{"formula": "NaInS2(10-14) (R-3m)/CaTiO3(010) (Pnma) heterojunction", "xc": "r2SCAN+rVV10 with HSE06 band edges", "valence band discontinuity ΔE_v (positive if higher in NaInS2) [eV]": 1.21, "conduction band discontinuity ΔE_c (positive if higher in NaInS2) [eV]": 0.0884}
{"formula": "Li5 Mn3 O8", "sg": "P1", "xc": "r2SCAN+U", "paramagnetic Curie–Weiss temperature [K]": 44}
{"formula": "benitoite-type KCaP3O9", "xc": "r2SCAN", "remark": "signs depend on the cell's orientation", "piezoelectric coefficient e22 [C m⁻²]": 0.09}
{"formula": "F12 Fr2 Na1 Rh3", "sg": "R-3m", "xc": "r2SCAN", "Rh 4d orbital occupancy per atom": 7.0, "centroid of the occupied Rh 4d PDOS (E_VBM = 0) [eV]": -2.09, "F 2p orbital occupancy per atom": 5.6, "centroid of the occupied F 2p PDOS (E_VBM = 0) [eV]": -4.36}
{"formula": "C10H10LiNO3", "sg": "C2", "case": "p-type transport", "xc": "r2SCAN + SOC", "remark": "The holes are so heavy that they may hop rather than move in bands, which the calculation assumes", "maximum power factor per unit relaxation time (PF/τ) at 300 K [×10¹⁰ W/(m K² s)]": 2.4, "maximum power factor per unit relaxation time (PF/τ) at 600 K [×10¹⁰ W/(m K² s)]": 2.7, "maximum power factor per unit relaxation time (PF/τ) at 900 K [×10¹⁰ W/(m K² s)]": 2.4}
{"formula": "As1 Fe1 Ta4", "sg": "P4/mcc", "xc": "r2SCAN", "density [g/cm^3]": 14.5}
{"formula": "Pd1 Ru1 Sb2 Zr2", "sg": "I-42d", "case": "T/K = 600", "xc": "r2SCAN", "median phonon mean free path for heat conduction [nm]": 25, "median group velocity of heat-carrying phonons [km s⁻¹]": 2.6, "median lifetime of the phonons responsible for heat conduction [ps]": 8.7}
{"formula": "Co2 Fe1 Si1", "sg": "P4/mmm", "xc": "r2SCAN", "mean ε2 over 800–2500 nm (interband only, no Drude term)": 12}
{"formula": "Mg13Al16", "sg": "I-43m", "xc": "r2SCAN", "real permittivity ε′ at 633 nm": -43, "imaginary part of the dielectric function at 633 nm": 29}
{"formula": "Ca2 La1 N4 Ta1", "sg": "Pmn21", "case": "neutral missing La atom, calculated in a cell of 32 atoms", "xc": "ωB97X", "calculated occupied-unoccupied gap [eV]": 5.623, "total magnetization of the cell [μ_B]": 3, "highest spin moment of any atom [μ_B]": 0.549}
{"formula": "Ag9 Ba1 Sr2", "sg": "R-3m", "xc": "r2SCAN", "free-carrier plasma energy without interband screening [eV]": 3.73, "lowest principal unscreened plasma frequency [eV]": 3.42, "lowest plasmon energy [eV]": 8.00, "−Re(ε)/Im(ε) at a wavelength of 633 nm": 1.6, "solar absorptance of an opaque sample [%]": 25, "luminous transmittance T_lum for a 10 nm thin film [%]": 47}
{"formula": "In1 Ti2", "sg": "Cmcm", "xc": "TM", "density of electronic states g(E) within roughly 0.4 eV on either side of the Fermi level [states/eV per atom]": 1.035}
{"formula": "Cd1 Te2 Zn1", "sg": "Cm", "xc": "r2SCAN+rVV10 and r2SCAN", "single-crystal elastic constant C11 [GPa]": 80.2, "single-crystal elastic constant C12 [GPa]": 27.5, "single-crystal elastic constant C13 [GPa]": 34.1, "single-crystal elastic constant C22 [GPa]": 74.9, "single-crystal elastic constant C23 [GPa]": 37.1, "single-crystal elastic constant C33 [GPa]": 72.5}
{"formula": "Cu2Te2S", "sg": "C2/m", "case": "+1.5% biaxial strain in the (001) plane", "xc": "SOGGA", "density of electronic states g(E) within roughly 0.2 eV on either side of the Fermi level [states/eV per atom]": 0.435, "strain energy [meV atom⁻¹]": 1.058, "mean in-plane stress (negative in compression) [GPa]": 0.519}
{"formula": "H2 P1 S1 U2", "sg": "P-3m1", "xc": "r2SCAN", "modulus of the U atomic spin moment with SO coupling [μ_B]": 1.73}
{"formula": "CdSn2ZnTe4", "sg": "C2/m", "xc": "PBEsol", "atomic volume [Å^3/atom]": 27.7}
{"formula": "A15 V3Ge", "case": "uniaxial [110] strain of -2.4%", "xc": "r2SCAN", "atomic volume [Å^3/atom]": 13.2, "experiment": "unstrained V3Ge (Pm-3n): volume = 13.55 Å³/atom (diffraction)"}
{"formula": "Cs3 Eu1 P2 S8", "sg": "P21", "xc": "r2SCAN+rVV10", "saturation magnetization [T]": 0.17, "spin polarization of the density of states at the Fermi level [%]": 86}
{"formula": "BeSiP2", "sg": "I-42d", "xc": "a fit to the RPA's screening (on r2SCAN's bands)", "screening parameter [Å⁻¹]": 1.28}
{"formula": "F1 K2 O10 Sc1 Si4", "sg": "I4/m", "case": "T/K = 300", "xc": "r2SCAN", "κ_L ∥ c (within one 100 nm grain) [W m⁻¹ K⁻¹]": 1.9}
{"formula": "C15H12AuNO2", "sg": "P-1", "xc": "r2SCAN+rVV10", "ΔE(VB1–VB2) [eV]": 0.25}
{"formula": "Zr3IrGa5", "sg": "P-62m", "xc": "PBEsol", "room-temperature resistivity [μΩ-cm]": 47.7}
{"formula": "Ba2PmInS5", "sg": "Cmc21", "xc": "HSE06", "remark": "4f levels left out", "calculated band gap E_g [eV]": 2.60}
{"formula": "Pb5ZrTi4O15", "sg": "Cmm2", "case": "O vacancy, site 2b at 0 0.5 0.89", "xc": "r2SCAN with HSE06 band edges", "remark": "further charges may be stable", "E_ZPL (hole capture, initial charge +1) [eV]": 2.52, "Franck–Condon relaxation energy on hole trapping by the +1 charge state [eV]": 0.73, "mean phonon energy ħω for hole capture at q = +1 [meV]": 45, "S (Huang–Rhys, lower bound) for h⁺ capture at q = +1": 16.3, "classical barrier for nonradiative hole capture in charge state +1 [eV]": 1.10, "luminescence peak if a centre of charge +1 captures a hole radiatively [eV]": 1.79}
{"formula": "Mn3 Sc2 Si1", "sg": "P63/mmc", "xc": "r2SCAN", "Fermi-level DOS projected onto Sc 3d orbitals (per eV per Sc atom)": 0.76, "Fermi-level DOS projected onto Mn 3d orbitals (per eV per Mn atom)": 0.61, "Fermi-level DOS projected onto Si 3p orbitals (per eV per Si atom)": 0.13}
{"formula": "Al1 Cu6", "sg": "R-3", "xc": "r2SCAN", "reflectance at a wavelength of 450 nm [%]": 55, "reflectance at a wavelength of 550 nm [%]": 67, "reflectance at a wavelength of 633 nm [%]": 81, "reflectance at a wavelength of 650 nm [%]": 83}
{"formula": "La5RhS4", "sg": "I4/mmm", "xc": "r2SCAN+rVV10", "Fermi-level DOS projected onto La 5d orbitals (per eV per La atom)": 0.85, "Fermi-level DOS projected onto La 4f orbitals (per eV per La atom)": 0.14, "Fermi-level DOS projected onto Rh 4d orbitals (per eV per Rh atom)": 0.24, "Fermi-level DOS projected onto S 3p orbitals (per eV per S atom)": 0.057}
{"formula": "Ag2 Mg1 Si1 Te4", "sg": "I-42m", "case": "substitutional Sr on the Ag site, at the allowed chemical potentials that minimize its formation energy", "xc": "r2SCAN+rVV10 with HSE06 band edges", "remark": "further charges may be stable", "defect formation energy E^f for a mid-gap Fermi level [eV]": 1.84}
{"formula": "FrBa2Cr2F11", "sg": "I4/mmm", "xc": "r2SCAN+U", "magnetic moment per atom [μB/atom]": 0.00}
{"formula": "Cl2 Ni7 O18 Te6", "sg": "R-3", "xc": "r2SCAN+U", "single-crystal elastic constant C11 [GPa]": 73.2, "single-crystal elastic constant C12 [GPa]": 35.4, "single-crystal elastic constant C13 [GPa]": 44.8, "single-crystal elastic constant C33 [GPa]": 111, "single-crystal elastic constant C44 [GPa]": 34.6, "single-crystal elastic constant C14 [GPa]": 13.4}
{"formula": "amorphous SiO2-Al2O3-ZrO2 (29.2 mol% ZrO2 and 17 mol% Al2O3, balance SiO2)", "xc": "r2SCAN+rVV10", "remark": "a learned potential made the glass", "density [g/cm^3]": 3.359, "E-modulus [GPa]": 96.337, "average cation coordination number": 4.625, "average nearest-neighbor bond length [angstrom]": 1.834, "formation energy E_f [eV/atom]": -3.168}
{"formula": "MgPt2Sn2", "sg": "Pmmn", "xc": "r2SCAN", "CIELAB lightness L*": 82, "a* value": 0.00, "CIELAB b* (+ yellow, − blue)": 11, "C* (CIELAB color)": 11}